Computed values

* ordered CdCuAs₀.₇₅P₀.₂₅ (I4mm, no. 107), on the lattice of Mg4Cu4As3P: PET-OMAD-S (machine-learned potential) (remark: without LO-TO splitting) highest optical phonon frequency at Γ 309 cm⁻¹
* LiPbP3O9 (P-1), neutral O vacancy, site 2i at 0.43 0.43 0.84, O-rich: r²SCAN formation enthalpy 4.08 eV
* C₂₁H₂₅NO₆ (P1, no. 1): r2SCAN+rVV10 44 component of the elastic stiffness tensor in Voigt notation 7.8 GPa, 55 component of the elastic stiffness tensor in Voigt notation 4.7 GPa, 66 component of the elastic stiffness tensor in Voigt notation 6.2 GPa, 14 component of the elastic stiffness tensor in Voigt notation 3.0 GPa, 15 component of the elastic stiffness tensor in Voigt notation 0.2 GPa, 16 component of the elastic stiffness tensor in Voigt notation -1.8 GPa
* Br₄CdCsTl (P2₁/m, no. 11): r2SCAN+rVV10 V_zz(Cd) -3.20 ×10²¹ V/m², η_Q(Cd) 0.42
* AuBHf (Cmcm, no. 63): r²SCAN CIE L* 74, color coordinate a* 4, CIE 1976 b* coordinate 4, CIELAB chroma C* 5
* Cu3PS4 (Pmn21), holes: r2SCAN + SOC (remark: The undoped crystal's own electrons and holes change the coefficient by 10 μV/K or more up to 10¹⁸ per cm³ at 900 K, and the second set's often at heavier doping and lower temperature too. Those values hang on the gap, and on giving electrons and holes the same relaxation time. r2SCAN usually makes a gap too narrow. HSE06 gives these bands a gap of 2.24 eV) thermoelectric power at 600 K and a carrier density of 1e+18 cm⁻³ 689 uV/K, thermoelectric power at 600 K and a carrier density of 1e+19 cm⁻³ 492 uV/K, thermoelectric power at 600 K and a carrier density of 1e+20 cm⁻³ 299 uV/K, thermoelectric power at 600 K and a carrier density of 1e+21 cm⁻³ 137 uV/K
* C₂InZr₃ MAX phase: r²SCAN mass density 6.856 g/cm^3, mean nearest-neighbour (NN) spacing 2.439 Å, unit-cell parameter a 3.364 Å, length of lattice vector c 20.39 Å, mean bond length between the In site and its 12 nearest neighbours 3.274 Å [experiment: a = 3.352, c = 20.252 Å]
* ordered CsSr₀.₅Ca₀.₅Bi (P-4m2, no. 115): r2SCAN+rVV10 5p-projected electron count per Cs site in the occupied bands 6.0, VBM-referenced center of mass of the occupied Cs 5p partial DOS -9.21 eV, 6s-projected electron count per Bi site in the occupied bands 1.8, VBM-referenced center of mass of the occupied Bi 6s partial DOS -9.02 eV, 6p-projected electron count per Bi site in the occupied bands 4.9, VBM-referenced center of mass of the occupied Bi 6p partial DOS -0.42 eV
* MnAl2 (I41/amd): r²SCAN shear modulus G 74.1 GPa, modulus of elasticity 177 GPa, Poisson ratio 0.19, mass density 4.27 g/cm^3, modulus of hydrostatic compression 95.8 GPa, universal anisotropy factor A_U 0.17
* CoLiSe₂ (P-3m1, no. 164): r²SCAN electron density-of-states effective mass 3.3 mₑ, effective density of states in the conduction band at room temperature 1.5e+20 cm⁻³, ΔE to next CB 0.00 eV, hole mass 0.73 mₑ, valence-band density-of-states effective mass 3.2 mₑ, valence-band effective DOS at room temperature 1.5e+20 cm⁻³
* Pt₆Ti₅Zn (Immm, no. 71): r²SCAN N(E_F) with SOC 0.64 per eV per atom, SOC-corrected cohesive energy 5.55 eV per atom
* ScGeSbO6 (P42nm), Ge on Sb's site: r2SCAN with HSE06 band edges (remark: further charges may be stable) zero-phonon energy for electron capture at a centre of charge 0 2.82 eV, reorganisation energy λ for electron capture by a centre of charge 0 1.20 eV, ⟨ħω⟩ (e⁻ capture, initial q = 0) 60 meV, lower-bound Huang-Rhys factor for capture of an electron by the defect with charge 0 20.1, classical electron capture barrier for charge state 0 0.54 eV, luminescence band maximum for radiative capture of an electron by the defect with charge 0 1.62 eV
* melt-quenched amorphous In₀.₁₄Sb₀.₁Se₀.₇₆: r2SCAN+rVV10 ρ 5.006 g/cm^3, mean bond distance 2.598 Å, formation energy -0.196 eV per atom
* Y12Co6Al (Im-3): r²SCAN D(E_F) 0.74 per eV per atom
* Cr₃N₂ (C2/m, no. 12): r²SCAN plasma frequency 1.89 eV, root mean square (RMS) electron velocity on the Fermi surface 1.81 ×10⁵ m/s, resistivity–mean free path product (ρλ) 28.6 ×10⁻¹⁶ Ω m², lowest free-carrier plasma energy 0.90 eV, maximum plasma energy ħω_p 2.80 eV, ρ × λ (best axis) 13.3 ×10⁻¹⁶ Ω m²
* LuPdAl (P-62m): r²SCAN 3p-projected electron count per Al site in the occupied bands 2.3, centre of gravity of the occupied Al 3p states with respect to the Fermi energy -2.82 eV
* alpha-alane (AlH₃), at 300 K: r²SCAN phonon frequency below which 50% of the heat is carried for a grain size of 100 nm 196 cm⁻¹, phonon frequency below which 90% of the heat is carried for a grain size of 100 nm 300 cm⁻¹
* D019 Al₃La(10-10), La termination above Al: r²SCAN direction-averaged surface stress (tensile positive) 0.3 N/m
* Ag₂AlCa (Pnma, no. 62): r²SCAN real relative permittivity (n² − k²) at 633 nm -11, ε″(633 nm) 20
* Ag₂O₄W (Pnnm, no. 58), point defect V_{O}, site 8h at 0.19 0.42 0.26: r2SCAN with HSE06 band edges (remark: further charges may be stable) (2+/0) transition level above the valence band 1.76 eV, (2+/0) transition level below the conduction band 1.14 eV, (0/−) acceptor level above the valence band 2.49 eV, (0/−) acceptor level below the conduction band 0.41 eV
* ordered Ba₀.₅Sr₀.₅RhIn₂ (Amm2, no. 38): r²SCAN average net Bader charge per Ba atom 1.15 e, average net Bader charge per Sr atom 1.36 e, average net Bader charge per Rh atom -1.13 e, average net Bader charge per In atom -0.06 e
* BiNRhSr₂ (P4/mmm, no. 123): r2SCAN+rVV10 unscreened plasma energy of the conduction electrons 3.78 eV, smallest eigenvalue of the unscreened plasma frequency tensor 2.78 eV, lowest plasmon frequency 7.58 eV, negative of the ratio of the real to the imaginary part of the permittivity at 633 nm 0.24, solar absorptance at zero transmittance 48 %
* C₉H₉N₃O₆RbS₂V (P-1, no. 2): r2SCAN+rVV10 shifted to the HSE06 gap calculated absorption onset relative to the band gap 0.04 eV, optical absorption edge at 10 μm⁻¹ (direct transitions only) 2.85 eV, direct-transition absorption coefficient α(589 nm) 0.00 per μm, theoretical maximum power conversion efficiency of a 0.5 μm thick solar cell from direct absorption 8.1 %
* CuCrTe4 (P2/m): r2SCAN+rVV10 Cu–Te nearest-neighbor distance 2.56 Å, Cr–Te nearest-neighbor distance 2.71 Å
* InS₂Sc (P6₃/mmc, no. 194), -4.5% biaxial strain in the (0001) plane: N12 atomic volume 20.0 Å^3/atom
* Lu on ZnS(110): r²SCAN interfacial energy -2.60 J m-2
* KUH2Cl8 (P-1): HSE calculated band gap 3.75 eV
* C₂₁H₁₄BrClN₂ (P-1, no. 2), point defect V_{Br}, in equilibrium with the phases into which the crystal would decompose: r2SCAN+rVV10 with HSE06 band edges (remark: further charges may be stable) formation energy (charge 0, Fermi level at VBM) 1.17 eV, formation energy (charge -1, Fermi level at VBM) 4.34 eV
* GaIn₂Ti₉ (P4/mmm, no. 123): r²SCAN intensity reflection coefficient at 450 nm 50 %, intensity reflection coefficient at 550 nm 57 %, intensity reflection coefficient at 633 nm 63 %, intensity reflection coefficient at 650 nm 63 %
* Fe4IrGa (P4/mmm): r²SCAN V_zz(Ga) -2.34 ×10²¹ V/m², η_Q(Ga) 0.00, abs(C_Q) for Ga 9.66 MHz, highest Ga NQR frequency 4.83 MHz
* AlBiInP (Pmm2, no. 25): r²SCAN atomic volume 28.5 Å^3/atom
* SrMgV(PO4)2 (P-1): r2SCAN+U shifted to the HSE06 gap 589 nm refractive index along an indicatrix axis inclined at 28° to b 1.69, n (λ = 589 nm, E at 42° to a) 1.70, refractive index at 48° from [001] at a wavelength of 589 nm 1.71